{"formula": "(101)-oriented Cr2La3N6 surface", "sg": "I4/mmm, no. 139", "case": "11.2 Å film", "xc": "PBEsol+DMFT", "γ_el [mJ/(mol K²)]": 28.64}
{"formula": "CoFe3V12", "sg": "Pmmm, no. 47", "xc": "r²SCAN", "formation energy relative to the convex hull [meV/atom]": 10, "cohesive energy of the solid [eV per atom]": 4.77, "density of states at the Fermi level [per eV per atom]": 0.72, "unrenormalized Sommerfeld coefficient γ_0 [mJ/(mol K²)]": 27.0, "volumetric mass density [g/cm³]": 7.00}
{"formula": "Li4Ni3Ti2O9", "sg": "C2/m", "xc": "harmonic phonons (r²SCAN, with PBEsol+U's Born charges)", "band-edge frequency ratio f_upper/f_lower of the first phononic bandgap calculated with r2SCAN (1 if no gap exists)": 1, "zero-point energy E_ZP from r2SCAN phonons [meV/atom]": 68.2, "r2SCAN vibrational entropy at 298 K [J/(mol K)]": 293, "r2SCAN harmonic phonon heat capacity at 298 K [J/(mol K)]": 344, "volumetric heat capacity at 298 K in the harmonic approximation (r2SCAN) [MJ/(m³·K)]": 3.64}
{"formula": "Cu3SiTe4", "sg": "I-42m, no. 121", "xc": "r²SCAN+rVV10", "formation energy relative to the convex hull [meV/atom]": 0.0, "cohesive energy of the solid [eV per atom]": 3.52, "density of states at the Fermi level [per eV per atom]": 0.48, "unrenormalized Sommerfeld coefficient γ_0 [mJ/(mol K²)]": 8.96, "volumetric mass density [g/cm³]": 5.99, "spin-orbit-corrected formation energy per atom [eV per atom]": -0.108}
{"formula": "trichromium silicide (Cr3Si)", "sg": "Pm-3n, no. 223", "xc": "PBEsol+DMFT", "γ_el [mJ/(mol K²)]": 8.288}
{"formula": "(101)-oriented Ni4Co2Zr surface", "sg": "I4/mmm, no. 139", "case": "7.3 Å film", "xc": "PBEsol+DMFT", "γ_el [mJ/(mol K²)]": 70.70}
{"formula": "spinel CdIn2O4", "sg": "Fd-3m", "xc": "r²SCAN", "S_vib at 50 K [J/(mol K)]": 13.3, "S_vib at 100 K [J/(mol K)]": 43.4, "S_vib at 200 K [J/(mol K)]": 105.0, "S_vib at 298 K [J/(mol K)]": 156.8, "S_vib at 600 K [J/(mol K)]": 265.3, "S_vib at 1000 K [J/(mol K)]": 351.4}
{"formula": "(10-10)-oriented SnIn2Rh2 surface", "sg": "P-3m1, no. 164", "case": "3.8 Å film", "xc": "PBEsol+DMFT", "γ_el [mJ/(mol K²)]": 9.575}
{"formula": "MnP-type palladium monosilicide (PdSi)", "sg": "Pnma, no. 62", "xc": "r²SCAN", "density at 300 K [g/cm³]": 7.48, "static bulk modulus B_0 [GPa]": 162, "bulk modulus of elasticity at 0 K [GPa]": 158, "bulk modulus of elasticity at 300 K [GPa]": 153, "isobaric heat capacity at 300 K [J/(mol K)]": 46.6, "specific heat c at T = 300 K [kJ/(kg K)]": 0.346, "measured": "density 7.69 g/cm³"}
{"formula": "Ni2Ta4N", "sg": "Fd-3m, no. 227", "xc": "r²SCAN", "formation energy relative to the convex hull [meV/atom]": 0.0, "cohesive energy of the solid [eV per atom]": 7.24, "density of states at the Fermi level [per eV per atom]": 0.62, "unrenormalized Sommerfeld coefficient γ_0 [mJ/(mol K²)]": 10.15, "volumetric mass density [g/cm³]": 14.79, "spin-orbit-corrected formation energy per atom [eV per atom]": -0.685}
{"formula": "BeCN2", "sg": "I-4m2, no. 119", "xc": "r²SCAN", "heat capacity C_v at 50 K [J/(mol K)]": 2.8, "heat capacity C_v at 100 K [J/(mol K)]": 12.4, "heat capacity C_v at 200 K [J/(mol K)]": 36.0, "heat capacity C_v at 298 K [J/(mol K)]": 53.2, "heat capacity C_v at 600 K [J/(mol K)]": 78.0, "heat capacity C_v at 1000 K [J/(mol K)]": 89.2}
{"formula": "Mn3Pt12In", "sg": "P4/mmm", "xc": "r²SCAN", "formation energy relative to the convex hull [meV/atom]": 3, "cohesive energy of the solid [eV per atom]": 5.51, "density of states at the Fermi level [per eV per atom]": 0.75, "unrenormalized Sommerfeld coefficient γ_0 [mJ/(mol K²)]": 28.2, "volumetric mass density [g/cm³]": 17.83, "spin-orbit-corrected formation energy per atom [eV per atom]": -0.466}
{"formula": "CoFeGdSi2", "sg": "I-4m2, no. 119", "xc": "r²SCAN", "formation energy relative to the convex hull [meV/atom]": 20, "cohesive energy of the solid [eV per atom]": 5.17, "density of states at the Fermi level [per eV per atom]": 0.44, "unrenormalized Sommerfeld coefficient γ_0 [mJ/(mol K²)]": 5.25, "volumetric mass density [g/cm³]": 7.29}
{"formula": "CuAg2F6", "sg": "P2_1/c, no. 14", "xc": "r²SCAN", "S_vib at 50 K [J/(mol K)]": 27.0, "S_vib at 100 K [J/(mol K)]": 82.8, "S_vib at 200 K [J/(mol K)]": 184.5, "S_vib at 298 K [J/(mol K)]": 259.2, "S_vib at 600 K [J/(mol K)]": 405.9, "S_vib at 1000 K [J/(mol K)]": 518.4}
{"formula": "La2Pd2PBiO2", "sg": "P4mm, no. 99", "xc": "PBEsol+DMFT", "γ_el [mJ/(mol K²)]": 7.992}
{"formula": "Au3SrSi", "sg": "I4mm, no. 107", "xc": "r²SCAN", "formation energy relative to the convex hull [meV/atom]": 19, "cohesive energy of the solid [eV per atom]": 3.93, "density of states at the Fermi level [per eV per atom]": 0.36, "unrenormalized Sommerfeld coefficient γ_0 [mJ/(mol K²)]": 4.20, "volumetric mass density [g/cm³]": 11.01, "spin-orbit-corrected formation energy per atom [eV per atom]": -0.599}
{"formula": "TaPbS2", "sg": "P6_3/mmc, no. 194", "xc": "r²SCAN", "formation energy relative to the convex hull [meV/atom]": 0.0, "cohesive energy of the solid [eV per atom]": 5.18, "density of states at the Fermi level [per eV per atom]": 0.30, "unrenormalized Sommerfeld coefficient γ_0 [mJ/(mol K²)]": 2.88, "volumetric mass density [g/cm³]": 8.56, "spin-orbit-corrected formation energy per atom [eV per atom]": -0.996, "measured": "Sommerfeld coefficient 6.08 mJ/(mol K²) (on a single crystal)"}
{"formula": "Zn3Ba4", "sg": "I4/mmm, no. 139", "xc": "r²SCAN+rVV10", "formation energy relative to the convex hull [meV/atom]": 93, "cohesive energy of the solid [eV per atom]": 2.07, "density of states at the Fermi level [per eV per atom]": 0.66, "unrenormalized Sommerfeld coefficient γ_0 [mJ/(mol K²)]": 10.92, "volumetric mass density [g/cm³]": 4.57}
{"formula": "MnMo3V4", "sg": "P4/mmm, no. 123", "xc": "r²SCAN", "formation energy relative to the convex hull [meV/atom]": 27, "cohesive energy of the solid [eV per atom]": 4.98, "density of states at the Fermi level [per eV per atom]": 0.59, "unrenormalized Sommerfeld coefficient γ_0 [mJ/(mol K²)]": 11.12, "volumetric mass density [g/cm³]": 8.05}
{"formula": "amorphous Zr64Y36 oxynitride with 20% N", "xc": "r²SCAN+rVV10", "remark": "a learned potential made the glass", "phonon entropy at 300 K [k_B per atom]": 2.39, "phonon zero-point energy [meV/atom]": 64.9}
{"formula": "AlSiAsSe", "sg": "P3m1, no. 156", "xc": "r²SCAN+rVV10", "S_vib at 50 K [J/(mol K)]": 12.4, "S_vib at 100 K [J/(mol K)]": 36.8, "S_vib at 200 K [J/(mol K)]": 80.0, "S_vib at 298 K [J/(mol K)]": 112.8, "S_vib at 600 K [J/(mol K)]": 178.0, "S_vib at 1000 K [J/(mol K)]": 227.6}
{"formula": "Ir3Ru", "sg": "Pmmm, no. 47", "xc": "GGA-PBEsol", "min. optical phonon freq. at Γ (imag. as negative) [cm^-1]": 135.9, "α_V/3 (300 K) [ppm/K]": 6.214, "overall Grueneisen parameter (T = 300 K)": 2.444, "heat capacity at 300 K under constant pressure [J/(mol K)]": 98.68, "entropy at 298.15 K [J/(mol K)]": 133.76}
{"formula": "rock-salt CaTe", "sg": "Fm-3m", "xc": "r²SCAN+rVV10", "S_vib at 50 K [J/(mol K)]": 11.0, "S_vib at 100 K [J/(mol K)]": 31.4, "S_vib at 200 K [J/(mol K)]": 61.0, "S_vib at 298 K [J/(mol K)]": 79.8, "S_vib at 600 K [J/(mol K)]": 114.2, "S_vib at 1000 K [J/(mol K)]": 139.4, "measured": "standard entropy 77 J/(mol K) (cubic)"}
{"formula": "strontium fluoroberyllate (SrBeF4)", "sg": "P2_1/c, no. 14", "xc": "r²SCAN", "S_vib at 50 K [J/(mol K)]": 12.0, "S_vib at 100 K [J/(mol K)]": 40.8, "S_vib at 200 K [J/(mol K)]": 96.0, "S_vib at 298 K [J/(mol K)]": 138.6, "S_vib at 600 K [J/(mol K)]": 228.0, "S_vib at 1000 K [J/(mol K)]": 300.6}